Q: What does r2SCAN+rVV10 give for P63mc ZnO(11-20) on F-43m ZnS(110), fit 2?
A: The interfacial work of separation is 0.638 J m-2, the shortest film–substrate distance is 1.97 Å and the interface dipole potential step ΔV is -0.515 eV.

Task: estimate the r2SCAN+rVV10 result for ε-InSe (absolute temperature 300 K).
Answer: phonon thermal conductivity (κ_ph) 8.1 W m⁻¹ K⁻¹, κ_lat without phonon-isotope scattering 8.3 W m⁻¹ K⁻¹, lattice thermal conductivity at a crystallite size of 100 nm 4.3 W m⁻¹ K⁻¹, phonon thermal diffusivity 6.0 mm²/s, constant-volume volumetric heat capacity ρc_v 1.35 MJ/(m³ K) and heat-capacity-weighted anharmonic linewidth-to-frequency ratio in percent 0.89
As measured, InSe (R3m) has a thermal conductivity of 0.76 W/(m K) (along c, 295 K, time-domain thermoreflectance).

Task: estimate the HSE06 + SOC result for holes in Ba4MgSi2N6 (Fddd).
Answer: maximum S²σ/τ at room temperature 22 ×10¹⁰ W/(m K² s), maximum S²σ/τ at 600 K 34 ×10¹⁰ W/(m K² s) and maximum S²σ/τ at 900 K 36 ×10¹⁰ W/(m K² s)

Task: estimate the DFT-r2SCAN result for pyrochlore Ho2Ru2O7.
Answer: B/G ratio 2.17, longitudinal sound velocity 6.47 km/s, sound velocity v_T (shear mode) 3.46 km/s, Debye sound velocity v_D 3.86 km/s, characteristic Debye temperature Θ 506 K and minimum lattice thermal conductivity κ_min 1.4 W m⁻¹ K⁻¹

Task: estimate the DFT-r2SCAN result for Ag2MgGeO4 (Pc).
Answer: theoretical E_gap 1.00 eV

Q: What does DFT-r2SCAN give for the magnesium aluminum chromium sulfide Mg2Al3CrS8 (R-3m)?
A: The maximum integrated spin magnetization within an atomic sphere is 2.77 μB.

Task: estimate the r2SCAN+U and HSE06 result for Mg2VWO6 (P1) (remark: signs depend on the cell's orientation).
Answer: piezoelectric coefficient d21 1.5 pC/N, piezoelectric coefficient d22 -1.9 pC/N, piezoelectric coefficient d23 -0.4 pC/N, piezoelectric coefficient d24 -3.1 pC/N, piezoelectric coefficient d25 -1.4 pC/N and piezoelectric coefficient d26 0.6 pC/N

Task: estimate the DFT-r2SCAN result for Zr3Cu2Ga4 (C2/m).
Answer: C11 229 GPa, C12 89.5 GPa, C13 53.6 GPa, C22 251 GPa, C23 76.7 GPa and C33 249 GPa

Q: What does HSE06+D3 give for Ga4SnSb2Se (I-42m)?
A: The theoretical E_g (direct) is 0.85 eV, the theoretical E_g (with SOC) is 0.67 eV, the theoretical density is 5.59 g cm⁻³ and the E_compound − E_competing phases is 52 meV per atom.

Q: What does DFT-r2SCAN give for the copper magnesium platinum oxide CuMgPtO4 (Imma) (remark: has imaginary modes; without LO-TO splitting)?
A: The highest optical phonon frequency at Γ is 618 cm^-1.

Task: estimate the DFT-HSE06 result for PbIn2Br2Cl2 (C2/m).
Answer: theoretical E_gap 2.26 eV

Task: estimate the r2SCAN+rVV10 result for the rubidium thallium bromide RbTlBr2 (P4/mmm).
Answer: m*_DOS (electrons) 0.27 mₑ, 300 K effective density of conduction-band states N_C 3.5e+18 cm^-3, energy of the next conduction band above the lowest one 1.34 eV, hole effective mass m_p* 0.49 mₑ, valence band DOS mass 0.46 mₑ and effective valence band density of states (300 K) 7.7e+18 cm^-3